| Crystal | Symmetry | Functional | V(300 K) from r2SCAN with phonon contributions [Å³/atom] | lab value |
|---|---|---|---|---|
| chalcopyrite CuGaS2 | I-42d | r²SCAN+rVV10, at 300 K with vibrations | 18.56 | volume = 18.72 Å³/atom (diffraction) |